Calculated properties

We ran r2SCAN on KRb₂InCl₆ (R3̄) and found that its electron effective mass m* is 0.69 m₀. When β-elemental tin (I4₁/amd) (+1.2% (100) biaxial strain) is calculated with r2SCAN+D3(BJ)-ATM, the density of electronic states g(E) within roughly 0.2 eV on either side of the Fermi level is 0.433 states/eV per atom, the mean magnitude of the group velocity on the Fermi surface is 13.29 10⁵ m/s, the ħω_p (directional average) is 9.020 eV, the bulk resistivity × MFP, directional mean is 8.748 10⁻¹⁶ Ω m², the strain-induced change in total energy is 1.287 meV/atom and the mean in-plane normal stress in the tension-positive convention is 0.751 GPa. When SrAuSi₃ (I4mm) is calculated with r2SCAN, the energy of the highest-frequency phonon mode is 45 meV. When a-Si–Al–B–O (18.2 at.% Si, 10.5 at.% Al, 7.6 at.% B and 63.6 at.% O) is calculated with r2SCAN+rVV10 (remark: a learned potential made the glass), the harmonic specific heat at 100 K is 0.276 kJ/(kg K), the harmonic specific heat at 150 K is 0.433 kJ/(kg K), the harmonic specific heat at 200 K is 0.567 kJ/(kg K), the harmonic specific heat at 250 K is 0.680 kJ/(kg K), the harmonic specific heat at room temperature is 0.775 kJ/(kg K) and the harmonic specific heat at 400 K is 0.921 kJ/(kg K). We ran HSE06 on hcp metallic silver (P6₃/mmc) and found that its density of electronic states g(E) within roughly 0.4 eV on either side of the Fermi level is 0.241 states/eV per atom, its Hill-averaged shear modulus G_H is 27.45 GPa, its modulus of elasticity (Hill average) is 74.61 GPa, its elastic stiffness constant C11 is 133.0 GPa, its elastic stiffness constant C12 is 79.62 GPa and its elastic stiffness constant C13 is 56.34 GPa. In experiments on Ag (Fm-3m), the shear modulus is 28 GPa (approximate) and the Young's modulus is 75 GPa (annealed). We ran HSE06+D3 on Hf₃S₅Se (Cm) (under +2.25% shear between [010] and [100]) and found that its calculated bandgap is 1.66 eV. Experimentally, unstrained Hf3S5Se (alloy, P-3m1) has a band gap of 1.73 eV (300 K, optical absorption edge). When CsZrI₃ (P6₃/mmc) is calculated with MACE-MPA-0 (machine-learned potential), the heat of formation is -1.23 eV/atom. When Sr₂I₃Br (C2/m) is calculated with HSE06, the calculated lowest direct bandgap is 4.86 eV, the calculated band gap in the presence of spin-orbit coupling is 4.56 eV and the calculated direct gap E_g,dir with spin-orbit coupling included is 4.58 eV. We ran PBEsol on Ga₃SbNAs₃ (Pmm2) (lattice fixed to that of Ga₃AlNAs₃) and found that its density of electronic states g(E) within roughly 0.2 eV on either side of the Fermi level is 0.421 states/eV per atom. When Cs₂K₄Pd₃C₆ (P31m) is calculated with HSE06, the calculated bandgap is 2.42 eV. When Li₁₇Ag₃Sn₆ (P31m) is calculated with r2SCAN, the imaginary dielectric function ε_2 (interband only) at 3 eV is 11 and the imaginary dielectric function ε_2 (interband only) at 5 eV is 5.7. When SrGaGeH (P3m1) is calculated with HSE06 with spin–orbit coupling, the Seebeck coefficient α at 600 K without doping is -189 μV/K and the Seebeck coefficient α at 900 K without doping is -171 μV/K. We ran r2SCAN shifted to the HSE06 gap on CoAuS₂ (R3̄m) and found that its calculated blueshift of the absorption onset from the bandgap is 1.41 eV, its direct absorption edge (α = 10 μm⁻¹) is 2.75 eV, its linear absorption coefficient (direct transitions, 589 nm) is 0.00 per μm and its ideal solar cell efficiency η (thickness L = 0.5 μm, direct absorption) is 3.4 %. When Ti₂Ru₃Sb₂ (R3m) (600 K) is calculated with r2SCAN, the percentage ratio of third-order to harmonic forces under classical thermal sampling is 19, the % of heat-carrying phonon scattering from 4ph processes is 6 and the coherence contribution to lattice thermal conductivity in percent is 3. When a lithium atom occupying a calcium lattice site in Ca₃Al₂N₄ (C2/c) (lattice site 4e (0, 0.1, 0.25), growth environment where the defect forms most readily) is calculated with r2SCAN with HSE06 band edges, the defect formation energy with E_F halfway between the VBM and CBM is 0.43 eV. We ran r2SCAN on Nb₃Ga₂ (P4/mbm) and found that its temperature coefficient of resistivity at room temperature is 0.37 % per K, its ρ(77 K) is 2.5 micro-ohm cm, its resistivity of a 8 nm nanowire along the most favorable of the three axes at room temperature is 24 micro-ohm cm, its current-weighted MFP at room temperature is 10 nm, its Drude relaxation time at room temperature is 19 fs and its electron thermal conductivity k_e at room temperature (WF law) is 39 W m⁻¹ K⁻¹. We ran r2SCAN on Ge₃Se₂S (C2/m) and found that its mean Bader effective charge Q_B of Ge is 0.77 e, its mean Bader effective charge Q_B of Se is -0.72 e and its mean Bader effective charge Q_B of S is -0.88 e. When TiMoAs2 (P-3m1) is calculated with r2SCAN, the reflectivity at 450 nm is 47 %, the reflectivity at 550 nm is 54 %, the reflectivity at 633 nm is 56 % and the reflectivity at 650 nm is 57 %. When FrY(CO₃)₂ (C2/c) is calculated with r2SCAN, the energy above the convex hull is 0.0 meV/atom, the calculated density is 4.91 g/cm3 and the heat of formation with spin-orbit effects included is -2.271 eV/atom. We ran r2SCAN on ScPtBi (F-43m) and found that its DOS at the Fermi level is 0.008 per eV per atom. We ran r2SCAN on Mg5Si3 (P4/ncc) and found that its average interband dielectric loss factor ε″ over the 800–2500 nm band is 23. We ran r2SCAN on the (101) facet of LaZn₂Al₂ (I4/mmm) (Zn termination above Al) and found that its surface relaxation Δz of the outer Zn atoms (relative to the slab center, outward positive) is -0.03 Å. When Sc₂TaAsO₈ (Cmmm) is calculated with HISS, the lowest zone-centre optic mode frequency (negative when imaginary) is -26.92 cm⁻¹. We ran r2SCAN+rVV10 on nickel bromide (0001) on a lead sulfide (111) substrate and found that its W_sep is 0.18 J/m2, its shortest distance across the interface is 3.47 Å and its interface dipole is 0.80 eV.